First-principles data

According to r²SCAN, Be deposited on InAs(001) has a γ_int of 1.57 J m-2.
According to HSE06, Li2Pd3O4 (Immm) has a computed Eg (direct) of 2.04 eV and a computed energy gap including spin-orbit interaction of 1.86 eV.
At the first-order quasi-harmonic phonons in HSE06 (with r2SCAN's k-mesh correction) level, B2 NiAl (Pm-3m) shows a quasi-harmonic atomic volume at room temperature (HSE06) of 11.93 Å3/atom and a fraction of the positive expansion contribution compensated by NTE modes (mode Grüneisen parameter γi < 0) at room temperature, calculated with HSE06 of 0.00 %. When it is measured, the volume is 11.96 Å³/atom (diffraction).
According to r2SCAN+SOC, NiPt2Se6 (C2/m) (remark: The undoped crystal's own electrons and holes change the coefficient by 10 μV/K or more up to 10²⁰ per cm³ at 300 K, up to 10²⁰ at 600 K and up to 10²¹ at 900 K, and the second set's often at heavier doping and lower temperature too. Those values, of which some even have their sign reversed, hang on the overlap, and on giving electrons and holes the same relaxation time. r2SCAN can close a real gap. HSE06 gives these bands a gap of 0.11 eV) has an intrinsic S at room temperature (DOS scattering model) of 0 μV/K, an intrinsic S at T = 600 K (DOS scattering model) of 22 μV/K and an intrinsic S at T = 900 K (DOS scattering model) of 37 μV/K.
At the r²SCAN level, ZrTaPt4 (C2/m) shows an average QTAIM atomic volume of Zr of 11.9 Å3, an average QTAIM atomic volume of Ta of 12.0 Å3 and an average QTAIM atomic volume of Pt of 19.2 Å3.
According to r2SCAN+rVV10, K2BeSe2 (Ibam) has an atomic volume of 26.2 Å3/atom.
According to r2SCAN+rVV10, Mn2VSe6 (C2/m) (remark: without LO-TO splitting) has a maximum zone-center phonon frequency (no LO-TO splitting) of 290 cm^-1.
According to r²SCAN, Cr5Se8 (P-3m1) has a spontaneous magnetization of 0.36 T and a spin polarization at the Fermi level of 78 %.